{"compound": "Mg2SiO4", "space_group": "#227", "system": "uniaxial [001] strain of +0.8%", "method": "PET-OMAD-S (machine-learned potential)", "isotropic average of the lattice thermal conductivity tensor at room temperature [W/(m K)]": 29.76, "κph(300 K) perpendicular to the c axis [W/(m K)]": 30.28, "phonon thermal conductivity along the c-axis at room temperature [W/(m K)]": 28.71, "average lattice thermal conductivity of the isotopically pure crystal at room temperature [W/(m K)]": 30.55, "observed": "unstrained Mg2SiO4 (forsterite, Pnma): thermal conductivity = 5.12 W/(m K) (average over directions), thermal conductivity = 3 W/(m K) (ceramic, 298 K)"}
{"compound": "Zn3SeTe2", "space_group": "#156", "method": "PBEsol+D3", "lowest optical-branch frequency at the BZ center (negative for an imaginary mode) [cm-1]": 29.01}
{"compound": "LiPbBr3", "space_group": "#161", "method": "r2SCAN+rVV10", "mass density [g/cm^3]": 5.26, "cohesive energy per atom [eV per atom]": 3.13}
{"compound": "delafossite CuInO2", "space_group": "#166", "method": "DFT (PBEsol)", "remark": "without LO-TO splitting", "highest optical phonon frequency at Γ [cm-1]": 660, "observed": "highest zone-centre phonon = 678 cm⁻¹ (3-layer polytype, powder, Raman)"}
{"compound": "B3 ZnO", "method": "HSEsol", "calculated Eg^dir [eV]": 2.285, "observed": "band gap = 3.27 eV (zinc blende)"}
{"compound": "Na5LuW4O16", "space_group": "#88", "method": "r2SCAN meta-GGA", "volume per atom [A^3/atom]": 13.9, "observed": "volume = 14.07 Å³/atom (300 K, diffraction)"}
{"compound": "In", "space_group": "I4/mmm", "system": "+3% shear strain between [001] and [100]", "method": "DFT (PBEsol)", "density of states N(E) averaged over approximately EF ± 0.2 eV [states/eV per atom]": 0.439, "Fermi velocity averaged over the Fermi surface [10⁵ m/s]": 15.07, "E(ε) − E(0) [meV/atom]": 0.665, "stress in shear [GPa]": 0.313}
{"compound": "KWO2N", "space_group": "#26", "method": "the Bethe-Salpeter equation (on r2SCAN's bands)", "energy of the lowest singlet exciton relative to the lowest triplet [meV]": 43.0, "Eb^BSE (lowest singlet exciton) [eV]": 0.307, "splitting between the lowest singlet and the first non-dark singlet [meV]": 307}